First-principles data

At the RPBE level, aluminium nitride (remark: without LO-TO splitting) shows a highest phonon wavenumber at q = 0 (without LO–TO splitting) of 695 1/cm. In the lab, AlN (F-43m) shows a highest zone-centre phonon of 646 cm⁻¹ (film, infrared spectroscopic ellipsometry).

According to DFT (PBEsol), BeHg$_{3}$S$_{4}$ (space group P-43m) (remark: without LO-TO splitting) has a highest phonon wavenumber at q = 0 (without LO–TO splitting) of 480 1/cm.

According to r2SCAN meta-GGA, AuIrF6 (space group P-1) (remark: without LO-TO splitting) has a highest phonon wavenumber at q = 0 (without LO–TO splitting) of 607 1/cm.

According to PET-MAD-S 1.6 (machine-learned potential), V$_{5}$Mo (space group P4/mmm) (remark: without LO-TO splitting) has a highest phonon wavenumber at q = 0 (without LO–TO splitting) of 260 1/cm.